DFT (r2SCAN) gives tetragonal Ca2SiP4 (#122) a density of 2.47 g/cm³, an energy above competing phases of 64 meV/atom and a cohesive energy of 4.02 eV/atom.
DFT (r2SCAN) gives hexagonal PbAgSr (#187) a net moment of 0.00 μB/atom.
DFT (r2SCAN) gives Cu2BeSiO4 (C222) a density of 4.50 g/cm³ and a cohesive energy of 5.42 eV/atom.
DFT-PBE gives hcp Os (at 6 GPa) a volume of 14.1 Å³/atom. In the lab, Os (P63/mmc) at ambient pressure shows a volume of 13.98 Å³/atom (diffraction).
hybrid DFT (HSE06) gives half-Heusler LuPdSb (F-43m) a calculated least direct gap of 1.11 eV.
r2SCAN+rVV10 gives orthorhombic AgLuOSe (#31) an energy of formation of -2.12 eV/atom.
AFQMC on cohesion (with the RPA's size correction) gives zinc-blende CuCl (F-43m) a cohesive energy by AFQMC of 3.18 eV per atom and a share of the cohesive energy that comes from correlation of 41 %. Experimentally, it has a cohesive energy of 144.4 kcal/mol (298 K).
DFT-PBE predicts that δ-TiH2 (Fm-3m) has a density of states within about 0.2 eV of the Fermi level of 0.583 states/eV per atom and a mean Fermi velocity of 1.895 10⁵ m/s.